First-principles data

formula; symmetry; case; functional; remark; result; measured
Sn2AlTi5; #140; -; r2SCAN; -; "avg. Bader vol. (Ti) 13.3 Å³; avg. Bader vol. (Al) 21.0 Å³; avg. Bader vol. (Sn) 28.6 Å³"; -
Pb6IrO; P-31m; -; SevenNet-l3i5 (machine-learned potential); -; softest optical mode frequency at q = 0 (negative if unstable) -52.21 cm⁻¹; -
paramontroseite VO2; -; -; HSE06; -; volume per atom 10.7 Å3/atom; volume = 11.21 Å³/atom (diffraction)
In4K; #139; -; r2SCAN; -; "elastic constant C11 47.4 GPa; elastic constant C12 22.8 GPa; elastic constant C13 20.3 GPa; elastic constant C33 72.0 GPa; elastic constant C44 12.4 GPa; elastic constant C66 15.4 GPa"; -
Ti2AlC on ZnS(001); -; -; r2SCAN; -; interfacial energy -1.07 J m⁻²; -
Al9Ga2Ag; #123; -; r2SCAN; -; "volume-normalized absorption cross section of a small nanosphere in water (400–700 nm) 2.6 μm²/μm³; volume-normalized absorption cross section of a small nanosphere in water (700–1350 nm) 0.58 μm²/μm³"; -
Zn5Cu5Sr2; #47; -; r2SCAN; -; enthalpy of formation -0.16 eV/atom; -
MnGe2; #123; spins ferromagnetic; LDA; -; magnetic moment per atom 0.11 μB per atom; -
Ga2Co; #70; -; optPBE-vdW; -; electronic DOS in a window of about ±0.4 eV centered on the Fermi energy 0.637 states/eV per atom; -
Gd4BC2Br3; #11; -; r2SCAN; -; "avg. Bader vol. (Gd) 17.3 Å³; avg. Bader vol. (B) 10.4 Å³; avg. Bader vol. (C) 18.0 Å³; avg. Bader vol. (Br) 32.8 Å³"; -
ordered Ca2NCl0.5I0.5; #166; -2.4% biaxial strain in the (11-20) plane; PBEsol; -; softest optical mode frequency at q = 0 (negative if unstable) 70.28 cm⁻¹; -
Mg2VN3; Cmc21; at 600 K; r2SCAN; -; "κ_L along a in a single 100 nm grain 9.3 W/(m K); κ_L ∥ b (within one 100 nm grain) 11 W/(m K); κ_L along c in a single 100 nm grain 13 W/(m K)"; -
In2Y7CN4(10-13); #164; -; r2SCAN; -; surface formation energy 1.15 J m⁻²; -
BaAu2SnS4; I222; electrons; r²SCAN+SOC; The undoped crystal's own electrons and holes change the coefficient by 10 μV/K or more up to 10¹⁸ per cm³ at 900 K, and the second set's often at heavier doping and lower temperature too. Those values hang on the gap, and on giving electrons and holes the same relaxation time. r2SCAN usually makes a gap too narrow. HSE06 gives these bands a gap of 1.46 eV; "Seebeck coefficient S at T = 600 K and doping concentration 1e+18 cm⁻³ -474 uV/K; Seebeck coefficient S at T = 600 K and doping concentration 1e+19 cm⁻³ -279 uV/K; Seebeck coefficient S at T = 600 K and doping concentration 1e+20 cm⁻³ -115 uV/K; Seebeck coefficient S at T = 600 K and doping concentration 1e+21 cm⁻³ -62 uV/K"; -
AgMoO2(PO4); P21/c; Cd on Ag's site, site 4e at 0.37 0.7 0.86, in the growth that favours it most; r²SCAN with HSE06 band edges; further charges may be stable; defect formation energy ΔH_D,q (q = +1, E_F = E_V) -1.46 eV; -
chalcopyrite GaAgSe2; -; Se(i), in the growth that favours it most; r²SCAN with HSE06 band edges; -; "defect formation energy ΔH_D,q (q = +2, E_F = E_V) 1.40 eV; defect formation energy ΔH_D,q (q = +1, E_F = E_V) 1.28 eV; defect formation energy ΔH_D,q (q = 0, E_F = E_V) 1.64 eV; defect formation energy ΔH_D,q (q = -1, E_F = E_V) 3.85 eV"; -
C5H4Br2OS2; #15; -; HLE16; -; harmonic mean of the directional hole effective masses 1.722 m_e; -
Ir3VMg2; #65; -; r2SCAN; -; "PDOS(E_F) of vanadium 3d orbitals per eV per atom of V 0.76; PDOS(E_F) of iridium 5d orbitals per eV per atom of Ir 0.16"; -
BiAlSe; #62; -; mBEEF; -; calculated electronic band gap 0.85 eV; -
Zn3S2Te(11-20); #156; 5.9 Å film; HSE06; -; calculated electronic band gap 2.97 eV; -
Cs6OCl4; R-3c; -; r²SCAN and r²SCAN+rVV10; -; frequency of the highest polar LO mode 263 cm⁻¹; -
Fe(CO3)(O2); P1; -; r²SCAN+U+rVV10; -; "E_above_hull 165 meV atom⁻¹; density 3.29 g/cm3"; -
HgCu2GeSeS3; #8; F(S), site 4b at 0.35 0.28 0.22, in the growth that favours it most; r²SCAN with HSE06 band edges; -; "defect formation energy ΔH_D,q (q = +1, E_F = E_V) 0.43 eV; defect formation energy ΔH_D,q (q = 0, E_F = E_V) 1.37 eV; defect formation energy ΔH_D,q (q = -1, E_F = E_V) 2.55 eV"; -
AgPN2; #122; -; HSE06; -; calculated minimum direct energy gap 4.16 eV; -